Calculated properties

When bulk P0.5As0.5 (alloy, Cmce) is measured, the band gap is 0.26 eV (absorption edge from polarised infrared reflection). Calculations on a sheet of AsP in P21/m (4 layers) with HSE06+D3(BJ) yield a calculated smallest direct gap of 0.977 eV.
With HSE06+D3(BJ), we obtain for monoclinic C6Cl2N2S4 in P21/c a calculated smallest direct gap of 1.442 eV.
Calculations on SrCaZr2O6 in P4/mmm with LDA (VWN) yield a calculated smallest direct gap of 3.302 eV.
Experimentally, unstrained Al2SiO5 (andalusite, Pnnm) has a band gap of 9.2 eV (300 K, normal-incidence specular reflectance). With r²SCAN0, we obtain for orthorhombic Al2SiO5 in Pnnm (+5.4% [100]/[001] shear strain) a calculated smallest direct gap of 7.901 eV.
With r²SCANh, we obtain for monoclinic Ga2AlB3N2P4 in Cm (-0.75% (001) biaxial strain) a calculated smallest direct gap of 0.965 eV.
With r2SCAN, we obtain for rhombohedral NaIrSe2 in R3m a calculated smallest direct gap of 1.046 eV.
As measured, unstrained SnS (alpha-SnS, orthorhombic Pnma) has a smallest direct gap of 1.3 eV (single crystal, 300 K, spectroscopic ellipsometry). With LMBJ, we obtain for β-SnS in Cmcm (-1% (010) biaxial strain) a calculated smallest direct gap of 1.267 eV.
With HSE06, we obtain for cubic double perovskite Sr2AlTaO6 (+1.5% (110) biaxial strain, out-of-plane dimension fixed) a calculated smallest direct gap of 4.680 eV and a median energy of optical transitions of 10.38 eV.